Calculated properties

Hg2Zn3S2Te3 in No. 160, [1-100], [11-20] shear strain component = +3% by Stillinger-Weber (force field) (remark: without LO-TO splitting) -> highest-frequency Γ mode without LO–TO splitting 402 1/cm
Cd3Zn3SeTe5 in No. 156, +3% [0001] uniaxial strain, lateral dimensions fixed by hybrid DFT (HSE06) (remark: without LO-TO splitting) -> highest-frequency Γ mode without LO–TO splitting 206 1/cm
ScCuSe2 in No. 166 by N12 (remark: without LO-TO splitting) -> highest-frequency Γ mode without LO–TO splitting 322 1/cm
Al4PAsSb2 in No. 115 by hybrid DFT (HSE06) (remark: without LO-TO splitting) -> highest-frequency Γ mode without LO–TO splitting 407 1/cm
Ca2Pd3Si in No. 166, +2% biaxial strain in (11-20), no Poisson relaxation by DFT (r2SCAN) (remark: without LO-TO splitting) -> highest-frequency Γ mode without LO–TO splitting 236 1/cm
VRh3 in Pm-3m, -1.5% uniaxial strain along [111] by HSE12 (remark: without LO-TO splitting) -> highest-frequency Γ mode without LO–TO splitting 266 1/cm
NaCrW2O8 in P2/c by r2SCAN+U (remark: without LO-TO splitting) -> highest-frequency Γ mode without LO–TO splitting 998 1/cm
ZrTiSi in No. 69 by DFT-PBEsol (remark: without LO-TO splitting) -> highest-frequency Γ mode without LO–TO splitting 384 1/cm
ceria (CeO2) in No. 225 by rVV10 (remark: without LO-TO splitting) -> highest-frequency Γ mode without LO–TO splitting 422 1/cm; vs observed: highest zone-centre phonon 465 cm⁻¹ (fluorite)
RuCu2Al3 in No. 164 by PET-OMat-S (machine-learned potential) (remark: without LO-TO splitting) -> highest-frequency Γ mode without LO–TO splitting 317 1/cm
aurostibite (AuSb2) by DFT (r2SCAN) (remark: without LO-TO splitting) -> highest-frequency Γ mode without LO–TO splitting 159 1/cm
RbInBr6 in P1 by hybrid DFT (HSE06) (remark: without LO-TO splitting) -> highest-frequency Γ mode without LO–TO splitting 258 1/cm